Calculated properties

## MnAu5Al (P4/mmm)
HSE12 results
calculated E_gap: 0.0 eV

## chromium(II) bromide (001) (P42/mnm), 7.5 Å thick film
GGA-PBEsol results
highest spin magnetic moment among all atomic sites: 3.700 Bohr magnetons
MAE per atom (> 0 for easy axis): 0.009 meV/atom
magnetocrystalline anisotropy energy per unit film area (positive for an easy axis): 0.044 mJ/m²
orbital magnetic moment of the most magnetic element: 0.009 Bohr magnetons

## Na3SeO4F (I4/mcm)
GGA-PBEsol results
volume: 13 A^3/atom

## HfZr3Ag2 (P4mm)
r²SCAN results
interband imaginary permittivity ε″ at 0.5 eV: 37
interband imaginary permittivity ε″ at 0.75 eV: 42
interband imaginary permittivity ε″ at 1 eV: 32
interband imaginary permittivity ε″ at 1.25 eV: 27
interband imaginary permittivity ε″ at 1.5 eV: 31
interband imaginary permittivity ε″ at 2 eV: 24

## Ba3Fe2Sc2Si2O5 (I4/mmm), double counting: following, bands: r2scan, kelvin: 600
r²SCAN+DMFT at 600 K results
magnetic-ion contribution to the states at the poorer edge of the DMFT gap (0 if there is no gap or a wide band sets it): 0.00 %

## FeRhF6 (R-3)
HSE06 results
calculated E_g (direct): 3.16 eV

## CZTS (I-42m)
r²SCAN results
high-frequency edge of the phonon DOS: 358 cm^-1
highest long-wavelength LO phonon frequency ω_LO: 356 cm^-1
⟨ω_ph⟩: 198 cm^-1
θ_D (from mean phonon frequency): 380 K
largest phonon band gap: 70 cm^-1
zero-point vibrational energy (ZPVE): 36.8 meV/atom
experimental value: Cu2ZnSnS4 (I-4): Debye temperature 302 K (single crystal, calorimetric, heat capacity below 7 K)

## Tl3Mn2NpSe6 (C2/m)
r²SCAN+rVV10 results
magnetization M: 1.0 Bohr magnetons per atom

## Sc3Pt2CuIn3 (P-62m)
r²SCAN results
reflectivity at 450 nm: 47 %
reflectivity at 550 nm: 57 %
reflectivity at 633 nm: 57 %
reflectivity at 650 nm: 58 %

## NaLi3GeO4 (I41/a)
HSE06 results
calculated E_gap: 5.6 eV

## Hf2SnN MAX phase (P63/mmc)
Eliashberg theory (on r²SCAN's linear response, with PBEsol's spin-orbit correction) results
Sommerfeld coefficient γ (r2SCAN, SOC-corrected where applicable): 5.12 mJ/(mol K²)
anisotropic Eliashberg Tc with the r2SCAN functional (incl. SOC correction, if any): 1.6 K
λ: 0.51
superconducting T_c within the isotropic approximation to Eliashberg theory: 1.5 K
clean-limit λ_L (r2SCAN, SOC-corrected where applicable): 44 nm
ξ_0 (clean limit, r2SCAN + any SOC correction): 459 nm

## Cr2GaN (R3m), ISPIN = 1
r²SCAN results
density of states within about 0.4 eV of the Fermi energy: 1.043 states/eV per atom
E − E(FM start): 402.7 meV per Cr atom